Simulation summary

With r2SCANh, we obtain for TlLu15Bi16O48 in R3 a calculated band gap of 3.8 eV.

With HSE06, we obtain for a film of CdS(110) (F-43m) on CuInSe2(110) (I-42d) (remark: this method missed its lab check) a conduction offset (film less substrate) of 0.15 eV. As measured, the interface of CdS with CuInSe2 has a conduction band offset of 0 eV (in size, film, Cu-poor polycrystalline CuInSe2, chemical-bath CdS, S/Se intermixed interface, inverse photoemission and photoemission).

Calculations on Cu3AsSe3S in R3m (P = 2 GPa) with MN15-L yield a density of states within about 0.2 eV of the Fermi level of 0.240 states/eV per atom.

Calculations on Sc3C2 in R-3c with PBEsol yield a lowest optical phonon at the zone centre (negative if imaginary) of 45.73 cm⁻¹.

With HSE06, we obtain for scandium antimonide (ScSb) in P6_3/mmc (wurtzite starting geometry) a volume of 31 Å³ per atom. Experiment gives ScSb (Fm-3m) a volume of 25.05 Å³/atom (diffraction).

Calculations on LaRhPdAl2 in P4/nmm with r²SCAN yield a resistivity times mean free path along worst axis of 28.7 ×10⁻¹⁶ Ω m².

With PBEsol, we obtain for Fe2CoPt2Ni in P4mm a net magnetic moment of 1.5 μB per atom.

With r²SCAN, we obtain for RbAlBr5Cl in P1 a highest zone-centre vibration of the computed cell of 480.3 cm⁻¹ and an energy of mixing from RbAlBr6 and RbAlCl6 in the P1 structure of -22.86 meV/atom.

Calculations on C8H12Cd2O11 in P-1 with r2SCAN+SOC yield a valence spin splitting of 0.00 meV, a valence spin splitting coefficient α of 0.00 eV Å, a conduction spin splitting of 0.00 meV and a conduction spin splitting coefficient α of 0.00 eV Å.

Calculations on Bi2In4S9 in P21/m with r2SCAN+SOC yield a undoped conductivity over relaxation time (900 K) of 0.00016 ×10¹⁸ per Ω m s.

With r²SCAN, we obtain for CaTaNbO6 in P-31c a calculated least direct gap slope with log volume of -0.69 eV and a hydrostatic bulk modulus of 97.3 GPa.

Calculations on potassium calcium bromide (KCaBr3) in Cmcm with r2SCAN+rVV10 yield a volume of 31 Å³ per atom.

Calculations on L12 Ni3Co in Pm-3m with rVV10 yield a calculated band gap of 0.0 eV.

With r2SCAN+rVV10, we obtain for glassy Ge47Te36Se17 (remark: a learned potential made the glass; its conductivities tend to be high) a Cahill-Pohl minimum thermal conductivity at 300 K of 0.31 W/(m K), a Cahill-Pohl minimum thermal conductivity at high temperature of 0.32 W/(m K), a longitudinal speed of sound of 2.57 km/s and a transverse speed of sound of 1.43 km/s.

Calculations on amorphous Si61Y39 oxynitride with 14% N with r2SCAN+rVV10 (remark: a learned potential made the glass) yield an electronic dielectric constant of 3.16 and a static dielectric constant of 9.98.

Calculations on Sn(110) (I4_1/amd) on a LaOBr(001) (P4/nmm) substrate with r2SCAN+rVV10 yield a shortest distance across of 3.69 Å and an interface dipole of -0.14 eV.